DFT results

| crystal | space group | case | method | remark | estimated Eem (Ce³⁺, 5d→4f) [eV] |
|---|---|---|---|---|---|
| BaSrSiS4 | P21/m | - | an estimate of Ce³⁺'s light (PBEsol ΔSCF and a learned potential's force constants, scaled to measurement) | - | 2.62 |
| BaSr(CN2)2 | P4/nbm | site: Ba | an estimate of Ce³⁺'s light (PBEsol ΔSCF and a learned potential's force constants, scaled to measurement) | - | 2.44 |
| Sr3Al2N4 | Pnna | - | an estimate of Ce³⁺'s light (r2SCAN+U ΔSCF and a learned potential's force constants, scaled to measurement) | - | 2.06 |
| Li3SrAlO4 | P-1 | - | an estimate of Ce³⁺'s light (r2SCAN+U ΔSCF and a learned potential's force constants, scaled to measurement) | - | 2.66 |
| BaCaSiO4 | Pnma | - | an estimate of Ce³⁺'s light (r2SCAN+U ΔSCF and a learned potential's force constants, scaled to measurement) | in a strongly distorted host | 3.03 |
| Lu2Si2O7 | P43212 | - | an estimate of Ce³⁺'s light (r2SCAN+U ΔSCF and a learned potential's force constants, scaled to measurement) | - | 3.04 |